DFT results

When In3AlAs2Sb2 (space group P3m1, #156) (+2% [0001] uniaxial strain, lateral dimensions fixed) is calculated with MS2, the theoretical band-gap energy is 0.00 eV.
When AgCuPd2F8 (space group C2/m, #12) is calculated with r2SCAN+U, the spin polarization of the density of states at the Fermi level is 100 %.
When BaSr2IrO5 (space group Immm, #71) is calculated with HSE06, the max. abs. magnetic moment per Ir atom (within atomic spheres) is 0.41 μ_B and the max. abs. magnetic moment per O atom (within atomic spheres) is 0.26 μ_B.
We ran r2SCAN on RbSm2CuS4 (space group Cmcm, #63) and found that its C11 is 114 GPa, its C12 is 35.2 GPa, its C13 is 25.1 GPa, its C22 is 83.4 GPa, its C23 is 39.9 GPa and its C33 is 102 GPa.
We ran r2SCAN+rVV10 with HSE06 band edges on a Se monovacancy in MgCd2Se2S (space group Cmc2_1, #36) (under the most favorable growth conditions for the defect) and found that its formation energy ΔEf with the Fermi level at the center of the bandgap is 1.60 eV.
When FrY3F10 (space group Fm-3m, #225) is calculated with r2SCAN, the volume is 14.4 Å3/atom.
We ran PET-MAD-S 1.6 (machine-learned potential) on Sn2Ge3S2Te3 (space group Cm) (remark: without LO-TO splitting) and found that its ω_max(Γ) is 259 1/cm.
When electron transport in HfZrO4 (space group Cmmm, #65) is calculated with r2SCAN + SOC, the S (600 K, doping 1e+18 cm⁻³) is -703 uV/K, the S (600 K, doping 1e+19 cm⁻³) is -505 uV/K, the S (600 K, doping 1e+20 cm⁻³) is -309 uV/K and the S (600 K, doping 1e+21 cm⁻³) is -137 uV/K.
When the (10-11) surface of Ru2B3 (space group P63/mmc) (ending in B over B and RuB) is calculated with r2SCAN, the surface energy per unit area is 3.00 J m⁻².
We ran r2SCAN+rVV10 on TlCuAsSe3 (space group P2_1/m, #11) and found that its 6s-projected local density of states at the Fermi level per eV per thallium atom is 0.099, its 6p-projected local density of states at the Fermi level per eV per thallium atom is 0.062, its 3d-projected local density of states at the Fermi level per eV per copper atom is 0.44, its 4s-projected local density of states at the Fermi level per eV per arsenic atom is 0.17, its 4p-projected local density of states at the Fermi level per eV per arsenic atom is 0.045 and its 4p-projected local density of states at the Fermi level per eV per selenium atom is 0.51.
We ran r2SCAN on Sr2RuIrIn4 (space group Amm2, #38) and found that its average Sr Bader charge is 1.35 e, its average Ru Bader charge is -1.11 e, its average Ir Bader charge is -1.52 e and its average In Bader charge is -0.02 e.
We ran r2SCAN on RuIn3 (space group P4_2/mnm, #136) (biaxially strained by +1% in the (110) plane) and found that its lattice parameter a is 7.034 Å, its unit-cell edge length c is 7.372 Å, its ρ_calc is 8.115 g cm⁻³, its average nearest-neighbor distance is 2.679 Å, its shortest Ru–neighbor distance in the first coordination shell is 2.639 Å and its distance from ruthenium to the furthest atom in its first coordination sphere is 3.133 Å. Measurements on unstrained RuIn3 (P42/mnm) find a = 7.003, c = 7.247 Å (diffraction).